Computed values

Task: estimate the r2SCAN+rVV10 result for RbGa₃S₅ (P2₁/c, No. 14).
Answer: energy above the convex hull 0.0 meV atom⁻¹, cohesive energy Ec 3.84 eV per atom and mass density 3.40 g/cm^3

Q: What does DFT (r2SCAN) give for InPO₄ (I4₁/amd, No. 141) (T = 600 K)?
A: The phononic part of the thermal conductivity is 4.1 W m-1 K-1, the lattice contribution to thermal conductivity in the isotopically pure limit is 4.1 W m-1 K-1, the lattice thermal conductivity at a crystallite size of 100 nm is 3.6 W m-1 K-1, the lattice thermal diffusivity is 1.2 mm²/s, the ρc_v is 3.28 MJ/(m³ K) and the heat-capacity-weighted anharmonic linewidth (% of frequency) is 3.8.

Task: estimate the hybrid DFT (HSE06) result for a Mo-on-Ga substitution in beta-Ga₂O₃ (4i site at (0.09, 0, 0.29)) (remark: further charges may be stable).
Answer: (3+/2+) thermodynamic transition level above the valence band edge 1.72 eV, (3+/2+) thermodynamic transition level below the conduction band edge 2.49 eV, (2+/1+) thermodynamic transition level above the valence band edge 2.65 eV and (2+/1+) thermodynamic transition level below the conduction band edge 1.56 eV

Task: estimate the DFT (r2SCAN) result for ScPt₂In (P4/mmm, No. 123).
Answer: ρλ along the worst axis 88.5 ×10⁻¹⁶ Ω m²

Task: estimate the DFT (r2SCAN) result for Cs₂BiWO₄(PO₄) (Ibca, No. 73).
Answer: magnitude of the Bi quadrupole coupling constant 90.0 MHz, highest NQR transition frequency for Bi 14.3 MHz, EFG tensor eigenvalue Vzz for W 3.54 ×10²¹ V/m², EFG asymmetry (W) 0.86, EFG tensor eigenvalue Vzz for P 1.10 ×10²¹ V/m² and EFG asymmetry (P) 0.90

Q: What does DFT (r2SCAN) give for Sr₂PdO₄ (I4/mmm, No. 139)?
A: The unscreened free-electron (Drude) plasma energy is 2.22 eV, the minimum unscreened ħω_p over polarizations is 0.23 eV, the position of the lowest plasmon resonance is 11.32 eV, the solar absorptance of an opaque sample is 73 %, the visible light transmittance of a 10 nm film is 77 % and the width of the hyperbolic region is 0.35 eV.

Task: estimate the r2SCAN+U result for Li₂MgMnF₆ (R3, No. 146).
Answer: number of electrons in occupied 3d states per Mn atom 5.1, DOS-weighted average of E − E_VBM over occupied Mn 3d states -1.56 eV, number of electrons in occupied 2p states per F atom 5.8 and DOS-weighted average of E − E_VBM over occupied F 2p states -4.13 eV

Q: What does r2SCAN+rVV10 give for Cs₄HTeI (I4mm, No. 107)?
A: The ab-plane hole mass is 1.8 m0.

Task: estimate the DFT (r2SCAN) result for ruthenium-99 Mössbauer spectra of Gd₄RuCd (F4̄3m, No. 216).
Answer: δ(Ru) relative to metallic Ru 0.28 mm/s, Mössbauer quadrupole coupling of ruthenium 0.48 mm/s, EFG tensor eigenvalue Vzz for Ru 6.21 ×10²¹ V/m² and EFG asymmetry (Ru) 0.00

Q: What does r2SCAN with HSE06 band edges give for a Mg₅Ga₂/β-Ga₂O₃(001) Schottky contact (remark: this method failed its lab check)?
A: The Schottky barrier height for holes is 4.32 eV.

Task: estimate the MACE-MPA-0 (machine-learned potential) result for Ag₂TiSe₃ (Imm2, No. 44) (in the unit cell of Ag₂SnSe₃) (remark: without LO-TO splitting).
Answer: highest-frequency Γ mode without LO–TO splitting 284 cm-1

Q: What does DFT (r2SCAN) give for ScRh₂In (Fm3̄m, No. 225)?
A: The magnetization M is 0.00 μB per atom.

Q: What does DFT (PBEsol) give for Si₄Ge₃C (P4̄3m, No. 215)?
A: The density of states within about 0.4 eV of the Fermi energy is 0.124 states/eV per atom and the energy of mixing ΔE_mix (reference states: SiC and SiGe, both in space group F4̄3m) is 258.3 meV atom⁻¹.

Q: What does WC give for Pd₆NiAu (P4/mmm, No. 123) (without spin polarization)?
A: The density of states within about 0.4 eV of the Fermi energy is 1.806 states/eV per atom.

Q: What does r2SCAN+rVV10 give for RbKCl2 (R-3m)?
A: The in-plane (ab) electron effective mass is 0.44 m0 and the electron effective mass along [001] is 0.45 m0.

Q: What does DFT-LDA give for Ga₂Al₄Sb₃As₃ (Pmm2, No. 25)?
A: The direction-averaged hole mass mh (harmonic mean) is 0.147 m0.

Task: estimate the DFT (r2SCAN) result for an Ir₂Si/SiGe(001) Schottky contact.
Answer: specific interfacial energy 0.0915 J m⁻²

Q: What does hybrid DFT (HSE06) give for anti-NiAs-type NbN (biaxial ε∥ = +1%, (112̄0) plane)?
A: The volume per atom is 10.6 A^3/atom.
In experiments on unstrained NbN (P63/mmc), the volume is 10.55 Å³/atom (diffraction).

Q: What does DFT (r2SCAN) give for Zr₂(PO₄)₃ (R3̄c, No. 167)?
A: The logarithmic derivative of the magnetic moment with respect to volume is 0.12 and the hydrostatic bulk modulus is 75.2 GPa.

Task: estimate the PET-OMat-S (machine-learned potential) result for ZrVSb (I4/mmm, No. 139).
Answer: Hill-averaged shear modulus GH 46.54 GPa, Hill-averaged Young's modulus 123.9 GPa, elastic tensor component C11 149.1 GPa, elastic tensor component C12 94.92 GPa, elastic tensor component C13 107.9 GPa and elastic tensor component C33 205.4 GPa

Task: estimate the r2SCAN+SOC result for Zr₂Ag₂Ga₃Sn (Fmmm, No. 69).
Answer: density of states within about 0.2 eV of the Fermi energy 0.354 states/eV per atom

Q: What does DFT (r2SCAN) give for RhPtZn₆ (Pmm2, No. 25)?
A: The EFG tensor eigenvalue Vzz for Rh is 2.07 ×10²¹ V/m².

Task: estimate the r2SCAN+rVV10 result for hexagonal ZrTe(112̄0) deposited on triclinic Bi₄O₇(010) (remark: this method failed a lab check: work of separation).
Answer: work of separation (WoS) 2.47 J m⁻²

Q: What does hybrid DFT (HSE06) give for CdZnS2 (P-4m2)?
A: The lattice thermal conductivity (LTC) along the highest-LTC direction, HSE06-BTE, 300 K is 16.03 W m-1 K-1.

Task: estimate the r2SCAN with HSE06 band edges result for a N-on-S substitution in wittichenite BiCu₃S₃ (4a (0.1, 0.83, 0.06), allowed μi giving the lowest defect ΔHf).
Answer: formation energy at the VBM for charge state +1 3.71 eV, formation energy at the VBM for charge state 0 2.75 eV and formation energy at the VBM for charge state -1 3.51 eV

Task: estimate the DFT (r2SCAN) result for Ruddlesden–Popper Ba₃Sn₂O₇.
Answer: B/G 1.83, longitudinal speed of sound 5.64 km/s, transverse wave speed cT 3.17 km/s, average acoustic velocity 3.53 km/s, Debye temperature TD 422 K and minimum lattice thermal conductivity 1.1 W m-1 K-1

Task: estimate the hybrid DFT (HSE06) result for Cu2F3 (Imm2).
Answer: theoretical VBM–CBM gap 0.00 eV

Task: estimate the DFT (r2SCAN) result for LiMn₆P₄ (P6̄m2, No. 187).
Answer: nearest-neighbour bond length d(Mn–P) 2.28 Å and nearest-neighbour bond length d(Li–P) 2.70 Å

Task: estimate the r2SCAN+rVV10 result for GaAl2Sb3 (Cc).
Answer: Δa/a (%) per 1% ΔV/V 0.33, axial strain εb (%) at a volume strain of 1% 0.34 and percent c-axis strain at 1% volumetric strain 0.33

Task: estimate the hybrid DFT (HSE06) result for Dy on Cd's site in Cd3BeTe4 (I-42m) (site 2a at 0 0 0) (remark: 4f levels left out).
Answer: (1+/0) thermodynamic transition level above the valence band edge 2.05 eV and (1+/0) thermodynamic transition level below the conduction band edge 0.02 eV

Task: estimate the r2SCAN+rVV10 result for Y₆Sn₂BiSe₃ (C2/m, No. 12).
Answer: unscreened free-electron (Drude) plasma energy 3.14 eV, minimum unscreened ħω_p over polarizations 3.05 eV, position of the lowest plasmon resonance 15.25 eV, solar absorptance of an opaque sample 61 %, visible light transmittance of a 10 nm film 38 % and width of the hyperbolic region 0.00 eV

Q: What does DFT (r2SCAN) give for Sc₃Mg₂Ag₃ (Immm, No. 71)?
A: The modulus of rigidity is 30.0 GPa, the modulus of elasticity is 78.6 GPa, the Poisson's ratio is 0.31, the mass density is 5.13 g/cm^3, the hydrostatic bulk modulus is 69.4 GPa and the universal anisotropy index A^U is 2.0.